How well do first-principles methods describe Rh (Fm-3m)?

Lattice constant a. In the lab it is 3.803 Å (fcc, 298 K) and 3.804 Å (fcc). Calculations give 3.867 Å with rVV10, 3.804 Å with r²SCAN, 3.793 Å with PBE+D3, 3.754 Å with LDA, 3.778 Å with HSE06, 3.833 Å with optB88-vdW, 3.786 Å with OFR2, 3.784 Å with MS2, 3.83 Å with PBE, 3.773 Å with AM05, 3.78 Å with PBE0, 3.788 Å with r2SCAN+rVV10, 3.853 Å with RPBE and 3.78 Å with PBEsol.

Cohesive energy. In the lab it is 5.78 eV per atom (fcc) and 554 kJ/mol, or 5.74 eV per atom (0 K). Calculations give 5.44 eV/atom with r²SCAN, 5.73 eV/atom with PBE and 5.82 eV/atom with r2SCAN+rVV10.

C11. Experiment gives 413 GPa (single crystal). Calculations give 400.5 GPa with PW91, 459 GPa with vdW-DF-C09, 431.2 GPa with PBE+rVV10L, 441.1 GPa with MACE-MPA-0 (machine-learned potential), 385 GPa with RPBE, 475 GPa with AM05, 472.1 GPa with PBEsol, 401 GPa with B3LYP, 375 GPa with BEEF-vdW, 447.3 GPa with r²SCAN, 479 GPa with PBE0, 503.2 GPa with LDA, 475 GPa with HSE06 and 412.9 GPa with PBE.

Entropy at 300 K. Experiment gives 31.8 J/(mol K) (standard entropy, fcc, 298 K) and 31.5 J/(mol K) (standard entropy, 298 K). Calculations give 30.71 J/(K mol Rh) with PBEsol, 32.52 J/(K mol Rh) with PBE, 29.75 J/(K mol Rh) with PET-OMAD-S (machine-learned potential), 30.35 J/(K mol Rh) with LDA and 31.53 J/(K mol Rh) with r²SCAN.

Poisson's ratio. In the lab it is 0.26 (polycrystal, 295 K). Calculations give 0.256 with PET-OMat-S (machine-learned potential), 0.259 with LDA, 0.256 with vdW-DF3-opt2, 0.251 with LAK, 0.258 with optB88-vdW, 0.253 with HSE06, 0.252 with PBE+D3, 0.245 with PBE0, 0.244 with PET-MAD-S 1.6 (machine-learned potential), 0.249 with r2SCAN0, 0.254 with PBEsol, 0.251 with PBE, 0.258 with r²SCAN and 0.252 with AM05.

Resistivity at 300 K. In the lab it is 4.55 μΩ cm (273 K, electrical conductivity), 4.33 μΩ cm (273 K) and 4.3 μΩ cm (polycrystal, 273 K, handbook value). Calculations give 4.58 μΩ cm with r²SCAN and 4.58 μΩ cm with phonons alone in r2SCAN, at 300 K.